BBeLaO₄ in P3, no. 143; r2SCAN meta-GGA; ΔE_f: -3.07 eV per atom
AlB₂Fe₂ in Cmmm, no. 65; r2SCAN meta-GGA; ρ_calc: 5.88 g/cm^3; cohesive energy per atom: 5.37 eV per atom; electronic density of states at the Fermi level N(E_F): 0.131 per eV per atom
Al4As3P in P-43m; GFN1-xTB (tight binding); shear modulus (VRH average): 30.47 GPa; Young's modulus E in the Hill approximation: 79.72 GPa; maximum zone-centre vibrational frequency of the computational cell: 386.7 cm^-1; E_mix (ref. AlP and AlAs, both F4̄3m): -20.06 meV per atom; Poisson's ratio (Voigt–Reuss–Hill average): 0.308; Vickers hardness (empirical model): 4.601 GPa
CdTe (cadmium telluride), (001) in-plane biaxial strain of +0.5%; DFT-LDA; volume per atom: 33.0 Å3/atom; vs expt.: unstrained CdTe (F-43m): volume = 34.01 Å³/atom (diffraction)
ThCr2Si2-type KNi2Se2 in I4/mmm; r2SCAN, from the optical spectrum; ħω_p (Drude): 2.51 eV
Tl2PbSe2 in R-3m; r2SCAN+rVV10; effective mass of electrons: 0.20 mₑ
ClCsHK in P4mm, no. 99, selenium-for-chlorine substitution, substitution level 1/8; r2SCAN+D3(BJ); calculated largest spacing between adjacent energy levels near the Fermi level: 3.576 eV; calculated HOMO-LUMO energy gap ΔE_HL: 0.000 eV
C₃Hf₂Zr in Immm, no. 71; DFT (PBE); volume per atom: 12.8 Å3/atom